Simulation summary

crystal  space group  observed  method  remark  result
melt-quenched amorphous 63Al2O3–37Y2O3 (mol%)  -  -  r²SCAN  a learned potential made the glass  static relative permittivity 13.477
silver gallium ditelluride (AgGaTe2)  Ima2  AgGaTe2 (I-42d): volume 29.51 Å³/atom (diffraction)  r²SCAN  -  volume 31.0 Å^3/atom
Ag3RhF6  C2/m  -  r²SCAN  -  44 component of the elastic stiffness tensor in Voigt notation 5.7 GPa; 55 component of the elastic stiffness tensor in Voigt notation 25.3 GPa; 66 component of the elastic stiffness tensor in Voigt notation 10.0 GPa; 15 component of the elastic stiffness tensor in Voigt notation -20.1 GPa; 25 component of the elastic stiffness tensor in Voigt notation -13.3 GPa; 35 component of the elastic stiffness tensor in Voigt notation -17.1 GPa
Fe10LuSi2  Immm  -  r²SCAN  -  bulk modulus K 143 GPa